Computed values

GaPO4 (C222_1)
functional: DFT-r2SCAN
rms atomic displacement of gallium per Cartesian direction at 298 K: 0.096 angstrom
rms atomic displacement of phosphorus per Cartesian direction at 298 K: 0.092 angstrom
rms atomic displacement of oxygen per Cartesian direction at 298 K: 0.126 angstrom

Zn9Ni2Ba (I4_1/amd)
functional: DFT-r2SCAN
ε2^inter(3 eV): 13
ε2^inter(5 eV): 5.3

P6_3/mmc molybdenum ditelluride (0001) with a P-3m1 Hf2N2S(0001) overlayer
functional: r²SCAN+rVV10 with HSE06 band edges
band offset VBM(Hf2N2S) − VBM(MoTe2): -0.08 eV
band offset CBM(Hf2N2S) − CBM(MoTe2): 0.46 eV

Pd6TiTe (P4/mmm)
functional: DFT-r2SCAN
lightness in the CIE L*a*b* color space: 81
CIELAB a*: 1
b* (CIELAB color): 1
chroma (C*ab): 2

Mo2ZrO8 (C2/m), CB electrons
functional: HSE06+SOC
absolute Seebeck coefficient S(T = 900 K) at doping level N = 1e+18 cm⁻³: -712 uV/K
absolute Seebeck coefficient S(T = 900 K) at doping level N = 1e+19 cm⁻³: -514 uV/K
absolute Seebeck coefficient S(T = 900 K) at doping level N = 1e+20 cm⁻³: -321 uV/K
absolute Seebeck coefficient S(T = 900 K) at doping level N = 1e+21 cm⁻³: -152 uV/K

C5H7N3O2 (P-1)
functional: r²SCAN+rVV10
dNN(C–H): 1.08 angstrom
dNN(C–O): 1.22 angstrom
shortest N–N distance: 1.30 angstrom
dNN(C–N): 1.34 angstrom

NiMn4InSe8 (F-43m)
functional: DFT-PBEsol
lowest optical-branch frequency at the BZ center (negative for an imaginary mode): 65.99 cm-1

PtSn2S3Se3 (P3m1), germanium substitutional on tin (site 2 of 2), 1 of 8 replaced
functional: rVV10
energy of substitution: 0.72 eV

AgNi2Co3(11-20) surface (P-6m2), film 3.8 angstroms in thickness
functional: HISS
remark: doubtful: the cells may be in different spin or electronic states, so their differences needn't come from the stated change
mean density of states in a window of roughly ±0.2 eV centred on EF: 0.228 states/eV per atom
spin polarisation near the Fermi level: 16.61 %
largest single-site spin moment (m_max): 2.220 μ_B

AuLa4Ge3 (Pmm2)
functional: DFT-r2SCAN
number of electrons in occupied 4s states per Ge atom: 1.4
occupied Ge 4s band centre relative to EF: -8.21 eV
number of electrons in occupied 4p states per Ge atom: 2.9
occupied Ge 4p band centre relative to EF: -2.06 eV

Zn4AgLa5 (P4/mmm)
functional: DFT-r2SCAN
Fermi-level DOS projected onto La 5d orbitals (per eV per La atom): 1.37
Fermi-level DOS projected onto La 4f orbitals (per eV per La atom): 0.13
Fermi-level DOS projected onto Ag 4d orbitals (per eV per Ag atom): 0.072
Fermi-level DOS projected onto Zn 3d orbitals (per eV per Zn atom): 0.019

Be2CdF6 (C2/c)
functional: DFT-r2SCAN
E_above_hull: 33 meV atom⁻¹
cohesive energy Ec: 4.68 eV/atom
ρ: 3.59 g/cc

AlLiNa2P2 (Cmce), positive charge carriers (holes)
functional: HSE06+SOC
(S²σ/τ)_max at T = 300 K: 27 ×10¹⁰ W/(m K² s)
(S²σ/τ)_max at T = 600 K: 51 ×10¹⁰ W/(m K² s)
(S²σ/τ)_max at T = 900 K: 63 ×10¹⁰ W/(m K² s)

AlGaLa (P-6m2)
functional: DFT-HSE06
calculated Eg: 0.00 eV

NbTaScO6 (P4_2nm)
functional: DFT-r2SCAN
effective mass of electrons in the (001) plane: 3.2 m_0
electron mass parallel to the c-axis: 1.4 m_0

C14H16CuF6N8O6S2 (P-1)
functional: r²SCAN+rVV10
energy offset ΔE to the next same-spin valence band: 0.35 eV
magnitude of the VBM offset between spin channels: 0.30 eV

Sr2Sb2O2Se3 (C2/m)
functional: HSE06+SOC
intrinsic carrier concentration ni at T = 600 K: 7.7e+14 per cm³
intrinsic carrier concentration ni at T = 900 K: 6.3e+16 per cm³

CsZn2InCl8 (R-3)
functional: r²SCAN+rVV10 shifted to the HSE06 gap
index of refraction at 589 nm for light polarized perpendicular to the c-axis: 1.82
refractive index nc at 589 nm: 1.83

InSc4YN6 (P3m1), cadmium substitutional on scandium (site 3 of 4), 1 of 12 replaced
functional: DFT-r2SCAN
calculated width of the largest electronic gap close to EF: 1.331 eV
calculated HOMO-LUMO energy gap ΔEHL: 0.000 eV

YB6 (Pm-3m)
functional: DFT-PBEsol
bulk modulus B: 178 GPa
expt.: bulk modulus = 165.9 GPa (cubic CaB6-type, 300 K, synchrotron X-ray diffraction in diamond anvil cell)

tetragonal InAgS2, indium-on-silver antisite defect
functional: DFT-HSE06
remark: further charges may be stable
ε(2+/+) − Ev: 1.43 eV
Ec − ε(2+/+): 0.10 eV

K2CN2 (C2/m), electrons
functional: r²SCAN+SOC
(S²σ/τ)_max at T = 300 K: 3.6 ×10¹⁰ W/(m K² s)
(S²σ/τ)_max at T = 600 K: 9.9 ×10¹⁰ W/(m K² s)
(S²σ/τ)_max at T = 900 K: 18 ×10¹⁰ W/(m K² s)

fcc Co
functional: MS0
mean density of states in a window of roughly ±0.4 eV centred on EF: 0.637 states/eV per atom
spin polarisation near the Fermi level: -49.72 %
largest single-site spin moment (m_max): 1.749 μ_B
expt.: Co (cubic close-packed (fcc), nanocrystalline, Fm-3m): ordered moment = 1.8 μB (film, 21.6 nm, for Co, 300 K, SQUID magnetometry)

Sc3As2 (R-3m)
functional: DFT-r2SCAN
remark: without LO-TO splitting
ω_max(Γ): 258 cm-1

CuBaF6 (P-1)
functional: DFT-r2SCAN
energy offset ΔE to the next same-spin valence band: 0.36 eV

beta-BeO
functional: DFT-r2SCAN
effective mass of electrons in the (001) plane: 0.62 m_0
electron mass parallel to the c-axis: 0.55 m_0

Bi2Mg2Ba (I4/mmm)
functional: r²SCAN+rVV10
ΔEf: -0.77 eV/atom

Cd5B3O9Cl (Cm)
functional: DFT-r2SCAN
ΔEf: -1.87 eV/atom

Al5N2As2Sb (R3m)
functional: PET-OMAD-S (machine-learned potential)
atomic volume: 18.1 Å^3/atom

Nb5Ge3 (I4/mcm), Ge and Nb on each other's sites, charge: 0
functional: DFT-r2SCAN
antisite pair formation energy (nearby sites): 3.65 eV

ordered Hf0.6Zr0.4S1.2Se0.8 (P3m1), scandium substitutional on zirconium (next to 6 S), 1 of 6 replaced
functional: rVV10
remark: doubtful
net magnetic moment of the simulation cell (spin only): 0.129 μ_B
largest single-site spin moment (m_max): 0.013 μ_B

Ag2CdSnS2Se2 (P1)
functional: DFT-PBEsol
ΔEf: -0.29 eV/atom